DFT results

formula	space group	experimental value	functional	remark	result
a-In0.61Zn0.39O1.31	-	-	r2SCAN+rVV10	a learned potential made the glass	ρ 6.49 g cm⁻³
Sr-Ni-Rh-Ga compound Sr2NiRh3Ga4	P-4m2, no. 115	-	DFT (r2SCAN)	-	bulk resistivity times mean free path along the axis where the product is largest 28.1 ×10⁻¹⁶ Ω m²
hafnium rhodium germanide (HfRhGe)	P-62m, no. 189	-	DFT (r2SCAN)	-	free-carrier plasma energy without interband screening 2.84 eV; lowest of the three principal unscreened plasma energies 2.32 eV; lowest-energy plasmon 19.14 eV; total solar absorptance of an opaque surface 49 %; daylight transmission at 10 nm thickness 24 %; spectral width of the indefinite-permittivity range 0.00 eV
zircon-type YbVO4	-	optical gap 3.79 eV (at an unstated temperature, by optical absorption, on a single crystal)	DFT (PBEsol)	4f levels left out	computed smallest direct gap 2.866 eV